First-principles data

r²SCAN+rVV10 predicts that C26H46O4 (space group P-1) has a second-order elastic constant C44 of 5.0 GPa, a second-order elastic constant C55 of 22.6 GPa, a second-order elastic constant C66 of 6.1 GPa, a second-order elastic constant C14 of -0.8 GPa, a second-order elastic constant C15 of 18.3 GPa and a second-order elastic constant C16 of -2.2 GPa.

PBEsol+SOC predicts that Al4 Cd1 O8 Zn1 (space group F-43m) (under 8 GPa pressure) has a theoretical minimum direct band gap of 3.438 eV.

AMSET without the carriers' screening of phonons (r²SCAN's bands fitted to HSE06's, with spin-orbit coupling) gives AgZn2InTe4 (space group I-4) (temperature: 600, bands: hse06, carriers: electrons, doping: 19) an electron mobility at 600 K (AMSET) of 297 cm² V⁻¹ s⁻¹, an electron mobility μe at 600 K along the second-highest-mobility axis (AMSET) of 300 cm² V⁻¹ s⁻¹, a relative contribution of polar optical phonons to electron scattering in the pure crystal at 600 K of 94 %, a 1/τ_POP (electrons, pure crystal, 600 K) of 41.3 per ps, an electron mobility at n = 10¹⁹ cm⁻³ and 600 K (AMSET) of 177 cm² V⁻¹ s⁻¹ and an electrical conductivity at an electron concentration of 10¹⁹ cm⁻³ and 600 K (AMSET) of 284 S/cm.

DFT-r2SCAN gives Ge_{Al} in La20Al20O60 glass (avg. over sites, EF = 0 at the VBM, references Ge (elemental) and Al (fcc, A1)) (remark: the same calculation in HSE06 failed its lab check; a learned potential made the glass) a formation energy of the +1 charge state of 1.95 eV, a formation energy of the 0 charge state of 5.50 eV and a formation energy of the -1 charge state of 7.43 eV.

DFT-r2SCAN predicts that Ag2 Mg1 S4 Sn1 (space group I-4) has a volume of 23.9 Å³ per atom.

MACE-MPA-0 (machine-learned potential) gives Bi1 F6 In1 V1 (space group P3) (remark: doubtful: it relaxed to a cell whose proportions differ from the given one's by over 8%) a lowest zone-centre optic mode frequency (negative when imaginary) of 12.60 1/cm.

DFT-r2SCAN gives Mg3 Pd2 Si1 (space group C2/m) (remark: metallic, and in good metals electrons carry most of the heat) a bulk/shear modulus ratio of 3.18, a longitudinal speed of sound of 4.58 km s⁻¹, a transverse wave speed cT of 2.16 km s⁻¹, a mean sound velocity vm of 2.43 km s⁻¹, a Debye temperature of 278 K and a κ_min of 0.73 W m-1 K-1.

PET-OMAD-S+D3(BJ) (machine-learned potential) predicts that Ga7 In1 S1 Se7 (space group P3m1) (remark: without LO-TO splitting) has a highest-frequency Γ mode without LO–TO splitting of 321 1/cm.

r²SCAN+rVV10 predicts that Cl8 Cs3 Na1 Rb4 (space group R-3m) has a splitting of the top two valence bands of 0.00 eV.

DFT-r2SCAN predicts that Cu2 Ga2 Se3 Te1 (space group C2) has a second-order elastic constant C11 of 106 GPa, a second-order elastic constant C12 of 51.7 GPa, a second-order elastic constant C13 of 37.9 GPa, a second-order elastic constant C22 of 91.2 GPa, a second-order elastic constant C23 of 51.9 GPa and a second-order elastic constant C33 of 105 GPa.

DFT-r2SCAN predicts that C1 La2 N10 Si6 Th1 (space group Cmm2) has a modulus of rigidity of 97 GPa and an elastic modulus (E) of 241 GPa.

r²SCAN+U gives Br5 F1 Rb2 U1 (space group Cm) a mean atoms-in-molecules (AIM) charge on Rb of 0.89 e, a mean atoms-in-molecules (AIM) charge on U of 2.36 e, a mean atoms-in-molecules (AIM) charge on Br of -0.68 e and a mean atoms-in-molecules (AIM) charge on F of -0.72 e.

OFR2 gives L12 TiRh3 an a of 3.807 Å. In experiments on it, a = 3.822 Å (diffraction).

r²SCAN+U gives Co1 Fe1 O5 P1 (space group Pnma) a ⟨μ_spin(Co)⟩ including induced moments of 3 μ_B and a ⟨μ_spin(Fe)⟩ including induced moments of 5 μ_B.

r²SCAN+rVV10 gives Ag1 Cl5 K1 Pu1 (space group C2/c) a net magnetic moment μ of 0.62 μ_B/atom.

DFT-r2SCAN gives VW (space group Cmmm) an electronic density of states at the Fermi level N(EF) of 0.94 per eV per atom.

DFT-r2SCAN predicts that VFe3 (space group Pm-3m) (-0.5% uniaxial strain along [111]) (remark: doubtful) has a lowest zone-centre optic mode frequency (negative when imaginary) of 169.0 1/cm.

DFT-r2SCAN gives LaZrO2 (space group P21212) a volume of 17.9 Å³ per atom.

DFT-r2SCAN gives Au1 Ni2 Zn3 Zr3 (space group P-62m) a Fermi-level DOS including spin-orbit effects of 0.57 per eV per atom.

r²SCAN+SOC gives the (10-10) surface of Y6AlSb2 (space group P-62m) (21.2 Å film) an electronic density of states near the Fermi level (within about 0.2 eV) of 1.194 states/eV per atom.

DFT-r2SCAN predicts that Na2 O6 Os1 Ru1 (space group P21/c) has a size of the spin moment per ruthenium atom with spin-orbit interaction included of 1.15 μ_B, a size of the spin moment per osmium atom with spin-orbit interaction included of 0.90 μ_B and a net spin moment with SOC of 0.13 μB per formula unit.

DFT-r2SCAN predicts that ScCu4ZnGa2 (space group R-3m) has a closest Cu–Zn contact distance of 2.39 Å, a closest Cu–Ga contact distance of 2.44 Å and a closest Sc–Cu contact distance of 2.76 Å.

r²SCAN+rVV10 gives Ba1 Mo6 S3 Te3 (space group P-6) a formation energy of -0.75 eV per atom.

DFT-r2SCAN predicts that ordered Cs0.75Rb0.25Au (space group Pmmm) has a mean Bader atomic volume of cesium of 35.5 Å3, a mean Bader atomic volume of rubidium of 28.2 Å3 and a mean Bader atomic volume of gold of 42.1 Å3.